{"compound": "BaCuCoO3", "space_group": "C2/c", "method": "r²SCAN", "formation energy [eV atom⁻¹]": -1.64}
{"compound": "3C-SiC", "space_group": "F-43m, no. 216", "system": "under an applied pressure of 5 GPa", "method": "GFN1-xTB (tight binding)", "electron effective mass [m_0]": 0.42, "experimental value": "SiC (zincblende, F-43m) at ambient pressure: electron mass = 0.31 m_e"}
{"compound": "InGaS3", "space_group": "Ama2", "method": "r2SCAN+rVV10", "cell volume per atom [Å³/atom]": 23.4}
{"compound": "RbFeO2", "space_group": "Pna2_1, no. 33", "method": "r2SCAN+U+rVV10", "ρ_calc [g/cm³]": 4.27, "formation energy ΔEcp relative to the most competing phases [meV/atom]": -78}
{"compound": "BaSiP2", "space_group": "C2/c", "method": "r2SCAN+rVV10", "theoretical bandgap energy [eV]": 1.16}
{"compound": "1T-TaS2", "system": "2D slab, 2 layers thick", "method": "optB88-vdW", "cleavage energy Ecl [J/m2]": 0.56}
{"compound": "TaNbO4", "space_group": "P-42_1m, no. 113", "system": "[001]–[100] shear strain: +2.25%", "method": "GGA-PBE", "average nearest-neighbor distance [Å]": 2.027, "shortest bond length from Ta to its first coordination sphere [Å]": 2.025, "maximum first-shell bond length around tantalum [Å]": 2.076}
{"compound": "Eu3Ga8", "space_group": "Immm", "method": "GGA-PBE", "maximum magnetic moment on an individual atom [μB]": 6.77, "μ_0M_s [T]": 0.99, "absolute spin polarisation at the Fermi level [%]": 41, "energy advantage of parallel spin alignment over the best alternative arrangement [meV per magnetic atom]": 4}
{"compound": "rock-salt CrN", "space_group": "Fm-3m, no. 225", "method": "HSE", "theoretical bandgap energy [eV]": 1.47}
{"compound": "CsRbO6Br2", "space_group": "R3m, no. 160", "method": "PBEsol+D3(BJ)", "reciprocal of the direction-averaged inverse hole effective mass [m_0]": 2.260}
{"compound": "CsFe2As2", "space_group": "I4/mmm, no. 139", "method": "r²SCAN", "ρ_calc [g/cm³]": 5.39, "formation energy ΔEcp relative to the most competing phases [meV/atom]": -85, "crystal binding energy relative to isolated atoms [eV atom⁻¹]": 3.56}
{"compound": "BaPdBi3", "space_group": "I4mm, no. 107", "method": "r2SCAN with spin-orbit coupling", "r2SCAN average energy separation of spin-split bands at the Fermi level [meV]": 237}
{"compound": "rock-salt LiBr", "space_group": "Fm-3m, no. 225", "system": "under an applied pressure of 5 GPa", "method": "GGA-PBEsol", "νH": 0.253, "polycrystalline longitudinal sound velocity [km s⁻¹]": 4.620, "polycrystalline transverse sound velocity [km s⁻¹]": 2.657, "Debye temperature from elastic wave velocities [K]": 339.2, "experimental value": "LiBr (Fm-3m) at ambient pressure: transverse speed of sound = 2.07 km/s (at 298 K); LiBr (NaCl structure, Fm-3m) at ambient pressure: Debye temperature = 249 K (298 K, from elastic constants); LiBr (rock salt, Fm-3m) at ambient pressure: Poisson's ratio = 0.253 (295 K, Hill average of single-crystal elastic constants, ultrasonic pulse), longitudinal speed of sound = 3.624 km/s (295 K, Hill average of single-crystal elastic constants, ultrasonic pulse)"}
{"compound": "Al2Sn2O7", "space_group": "C2/m, no. 12", "method": "r²SCAN", "remark": "doubtful", "reciprocal of the direction-averaged inverse hole effective mass [m_0]": 1.825}
{"compound": "Mg7Ag", "space_group": "C2/m, no. 12", "method": "r²SCAN", "magnetization M [Bohr magnetons per atom]": 0.00}
{"compound": "Cs2Ge2Se5", "space_group": "P-43m, no. 215", "method": "r2SCAN+rVV10", "ρ_calc [g/cm³]": 3.70, "crystal binding energy relative to isolated atoms [eV atom⁻¹]": 3.38, "experimental value": "Cs2Ge2Se5 (monoclinic): density = 4.26 g/cm³ (calculated from X-ray cell)"}